DFT results

Formula	Symmetry	Case	Functional	Remark	Result	expt.
TiAuAl	P63/mmc	-	r²SCAN	-	axial strain εa (%) at a volume strain of 1% 0.26; Δc/c0 in percent at a ΔV/V0 of 1% 0.48	-
FeCoP2	Pmc21	-	r²SCAN	-	modulus of elasticity in shear 142 GPa; E 346 GPa; Poisson's ratio (μ) 0.22; crystallographic density Dx 6.54 g/cm³; incompressibility K 206 GPa; AU 0.09	-
LaNi4Zn	Cmmm	-	r²SCAN	-	real part of the dielectric constant at a wavelength of 633 nm -6.8; imaginary part of the dielectric function at 633 nm 23	-
Sb2SeS2	R-3m	-	r2SCAN and r2SCAN+rVV10	-	highest longitudinal-optic (LO) polar mode frequency 258 cm^-1	-
BaAg2GeS4	I222	NSP calculation	r2SCAN+rVV10	-	enthalpy of formation -0.94 eV per atom	-
PtNiCu2	I4/mmm	-	GGA-PBEsol	-	calculated band gap Eg 0.00 eV	-
BaIrIn4	Pmma	-	r²SCAN	-	elastic stiffness C44 42.6 GPa; elastic stiffness C55 23.3 GPa; elastic stiffness C66 48.3 GPa	-
Cs3OsCl7	P4/mbm	-	r2SCAN+rVV10	-	ΔE_hull 36 meV per atom; atomisation energy per atom 3.49 eV per atom; crystallographic density Dx 4.01 g/cm³; spin-orbit-corrected formation energy per atom -1.672 eV per atom	-
In2AlGaTeSe3	Cm	-	HSE	-	average distance d_avg from Se to the 2 nearest atoms 2.418 Å; average distance d_avg from Te to the 2 nearest atoms 2.620 Å	-
Rb2KRuO4	C2	-	r²SCAN	-	enthalpy of formation -1.41 eV per atom	-
rock-salt calcium sulfide	Fm-3m	-	BEEF-vdW	without LO-TO splitting	highest-frequency Γ mode without LO–TO splitting 206 cm^-1	highest zone-centre phonon = 229 cm⁻¹ (single crystal, infrared reflection)
Pd(001) on MoB(110) (α-MoB structure)	-	-	r2SCAN+rVV10	-	work of interfacial separation per unit area 4.11 J/m^2; effective work of adhesion min(W_sep, 2γ_metal) 4.11 J/m^2; equilibrium wetting angle θeq 16 degrees; vertical distance across the interface 1.54 Å	-
Hf3CoN	Cmcm	-	r²SCAN	-	ρλ product along the least favorable axis 38.7 ×10⁻¹⁶ Ω m²; spin polarization of the current 18 %	-
Zn3Al2	R-3m	-	r²SCAN	-	cell volume per atom 15.1 Å^3/atom	-
Y6FeIn2	P-62m	V_In[0], 27-atom supercell	HSE	-	electronic DOS in a window of about ±0.4 eV centered on the Fermi energy 0.645 states/eV per atom; spin polarization around the Fermi energy 11.51 %; cell spin magnetic moment 4.787 Bohr magnetons; maximum atom-resolved spin moment 2.469 Bohr magnetons	-
La2Pd6In	P-3m1	-	r²SCAN	doubtful	electronic DOS in a window of about ±0.2 eV centered on the Fermi energy 0.336 states/eV per atom	-